Calculated properties

crystal	symmetry	case	theory	remark	result	measured
3R-CaSi2	-	-	DFT-PBEsol	-	ρλ perpendicular to the c-axis 39.14 10⁻¹⁶ Ω m²; product of resistivity and electron mean free path along the c direction 35.68 10⁻¹⁶ Ω m²	-
Ba1 I5 Sb1 Sr3	P2/m	-	hybrid DFT (HSE06)	-	computed bandgap 1.8 eV	-
Na2 O3 Si1	Cmc21	-	hybrid DFT (HSE06)	-	computed bandgap 5.8 eV	-
As1 Cs1 Mn4 Te3	C2/m	-	r2SCAN+rVV10	-	largest atomic magnetic moment 4.19 μ_B; magnetic polarization J 0.00 T; energy gain of the FM state over the most stable alternative spin configuration -374.4 meV per magnetic atom	-
CsTaWO6	Ima2	-	DFT (r2SCAN)	-	magnetic moment per atom 0.0 μ_B/atom	-
RbNbO3	Pbcm	-	hybrid DFT (HSE06)	-	computed minimum vertical gap between the valence and conduction bands 5.40 eV	-
In2 Pb1 Se4	Cccm	-	r2SCAN+rVV10	-	volume 28 A^3/atom	-
C4 Nb3 Zr1	Pm-3m	-	DFT-PBEsol	-	formation enthalpy -0.7 eV atom⁻¹	-
C1 Mo1 N2 Ti2	P-3m1	uniaxial [1-100] strain of +0.8%	WC	-	density of states within about 0.4 eV of the Fermi energy 0.408 states/eV per atom	-
CaNbO3(OH)	P21	-	DFT (r2SCAN)	without LO-TO splitting	ω_max(Γ) 3144 cm^-1	-
half-Heusler LiMgBi	F-43m	temperature: 300	Boltzmann equation in r2SCAN	-	average lattice thermal conductivity at 300 K (r2SCAN) 7.14 W/(m·K)	thermal conductivity = 5.2 W/(m K) (single crystal, 300 K, thermal transport on a homemade instrument)
B5 C1 Ce1 Fe2	Imm2	-	DFT-PBE	-	magnetic moment per atom 0.0 μ_B/atom	-
Fe1 O8 Ta1 V2	P1	-	r2SCAN+U	-	magnetic moment per atom 0.0 μ_B/atom	-
LiZrGe	P4/nmm	-	DFT (r2SCAN)	-	magnetic moment per atom 0.0 μ_B/atom	-
cubic ZnTe	-	uniaxial [111] strain of +3%	DFT-PBE	-	computed min. direct gap 0.960 eV	unstrained ZnTe (F-43m): band gap = 2.26 eV
Ca2 Ga1 Li1	Fm-3m	-	DFT-PBEsol	-	ρ_calc 2.57 g/cm³; Fermi-level density of states 0.62 per eV per atom	-
ordered Hf0.75Zr0.25NiSn	P-43m	-	DFT-PBEsol	-	B0 139 GPa	-
wülfingite (Zn(OH)2)	-	start: r²SCAN	G0W0 from r2SCAN	-	smallest direct quasiparticle gap from G0W0 on top of r2SCAN 6.06 eV; smallest vertical gap minus band gap by single-shot GW on r2SCAN orbitals 0.00 eV	-
Cl2 Rb1 Tl1	Fm-3m	-	HSEsol	-	formation enthalpy -1.5 eV atom⁻¹	-
Au1 La4 Li1 O8	Cmmm	-	DFT (r2SCAN)	-	modulus of rigidity 56 GPa; Young's modulus 146 GPa	-
Fe1 Li1 Si1	P21/m	-	DFT (r2SCAN)	-	largest atomic magnetic moment 2.26 μ_B; magnetic polarization J 0.00 T; absolute DOS spin polarization at EF 0.0 %; energy gain of the FM state over the most stable alternative spin configuration -38 meV per magnetic atom	-
K2(NO3)I	R32	-	the Bethe-Salpeter equation for an X-ray absorption spectrum (on r2SCAN's bands)	-	O K-edge XANES first-peak cross section (BSE) 2.437 Mb	-
ordered Mo0.5W0.5Se2	P-3m1	uniaxial [11-20] strain of +2.4%	DFT-PBE	-	harmonic mean of the directional hole effective masses 0.860 mₑ	-
B6P	R-3m	+2.4% biaxial strain in the (0001) plane	WC	-	electron effective mass m* 0.37 mₑ	-
PtNiCu	P3m1	-	r2SCAN+rVV10	-	maximum local spin moment 0.827 μ_B	-
F6 Li2 Mn1	I-42d	-	DFT (r2SCAN)	the magnetic order is undecided	largest atomic magnetic moment 2.43 μ_B; magnetic polarization J 0.22 T; energy gain of the FM state over the most stable alternative spin configuration 0.0 meV per magnetic atom	-
Ir1 O6 Te1	R-3	-	DFT (r2SCAN)	-	formation enthalpy -0.7 eV atom⁻¹	-
Cu2 O2 Sr1	I41/amd	-	r2SCAN+rVV10	-	ρ_calc 5.71 g/cm³; energy relative to the most stable decomposition products 41 meV atom⁻¹; crystal binding energy relative to isolated atoms 4.73 eV atom⁻¹	density = 5.51 g/cm³ (single crystal, direct density measurement)
Nb2 Ni1 Os5	P4/mmm	-	DFT (r2SCAN)	-	ρ_calc 17.16 g/cm³; crystal binding energy relative to isolated atoms 7.39 eV atom⁻¹; Fermi-level density of states 0.86 per eV per atom	-
Ag1 F8 Hg1	P-1	-	DFT-PBE	-	formation enthalpy -0.9 eV atom⁻¹	-
Au1 Sb1 Ti6	Pm-3	-	PBEsol with the coupling to phonons	-	Sommerfeld coefficient 18.67 mJ/(mol K²)	-
C1 Ca3 Cl3 Li1	Pm-3m	-	r2SCAN+rVV10	-	ρ_calc 2.52 g/cm³; crystal binding energy relative to isolated atoms 3.93 eV atom⁻¹	-